Simulation summary

CuInF6 (space group C2/m)
functional: r2SCAN+rVV10
modulus of elasticity in shear: 29.4 GPa
tensile modulus: 75.1 GPa
Poisson's ratio (μ): 0.28
density: 4.96 g/cc
B: 39.7 GPa
AU: 9.5

Y2Hf3N6 (space group C2/m)
functional: r2SCAN
cell volume per atom: 14 Å3/atom

Cu3FeS4 (space group P-43m)
functional: PBEsol
density: 4.282 g/cc
mean nearest-neighbour (NN) spacing: 2.224 angstrom
unit cell dimension a: 5.257 angstrom
average distance between S and its 4 nearest neighbours: 2.242 angstrom
expt.: Cu3FeS4 (idaite): density 4.2 g/cm³ (specific gravity)

Cs3TiCl7 (space group P4/mbm)
functional: r2SCAN+rVV10
avg. Bader charge (Cs): 0.88 e
avg. Bader charge (Ti): 2.12 e
avg. Bader charge (Cl): -0.68 e

Ba3Nb2O5S2 (space group I4/mmm)
functional: r2SCAN
avg. Bader charge (Ba): 1.50 e
avg. Bader charge (Nb): 2.37 e
avg. Bader charge (O): -1.32 e
avg. Bader charge (S): -1.32 e

Sr4In2N (space group I41/amd)
functional: r2SCAN
reflection dip wavelength λ_dip: 520 nm
reflectivity at the dip wavelength: 44 %

Cs2O2 (space group Immm), interstitial H, in the growth that favours it most
functional: r2SCAN+rVV10 with HSE06 band edges
remark: further charges may be stable
E_form (EF at midgap): 0.41 eV

CuAlTe2 (space group I-42d)
functional: vdW-DF2
calculated minimum vertical gap between the valence and conduction bands: 0.57 eV
expt.: band gap 2.06 eV

mercury(II) hexafluorosilicate (space group R-3)
functional: r2SCAN
E_form: -2.7 eV/atom

GaAlO3 (space group Pna21), Ga self-interstitial
functional: r2SCAN with HSE06 band edges
transition level ε(0/+) measured from the VBM: 5.26 eV
transition level ε(0/+) measured down from the CBM: 0.02 eV

Ba2Ni2Ir (space group R-3m)
functional: r2SCAN+rVV10
cell volume per atom: 29 Å3/atom

HfVNi2Cu2Al2 (space group P-4m2)
functional: r2SCAN
unscreened plasma frequency: 2.78 eV
rms Fermi velocity ⟨v_F²⟩^(1/2): 3.71 ×10⁵ m/s
resistivity–mean free path product (ρλ): 24.7 ×10⁻¹⁶ Ω m²
ωp,min: 2.54 eV
maximum Drude plasma frequency: 2.90 eV
ρλ along the most favorable axis: 23.1 ×10⁻¹⁶ Ω m²

Sr8Fe2Ru2O13 (space group C2/m)
functional: r2SCAN
mean-field ordering temperature: 783 K
Curie–Weiss temperature: -709 K
energy width of the spin-wave spectrum: 143 meV
speed of the fastest magnons: 52 km s⁻¹

Ca3AlGeTe2 (space group R3m)
functional: r2SCAN+rVV10
calculated band gap Eg: 0.0 eV

calcium metavanadate (space group C2/m), vanadium-on-Ca antisite defect
functional: r2SCAN with HSE06 band edges
number of unpaired electrons (q = +3): 0.00
number of unpaired electrons (q = +2): 1
number of unpaired electrons (q = +1): 2
number of unpaired electrons (q = 0): 3
number of unpaired electrons (q = -1): 4

CsYGeI6 (space group P312)
functional: r2SCAN+rVV10
magnitude of CQ(I): 345 MHz
highest nuclear quadrupole resonance frequency of iodine: 95.0 MHz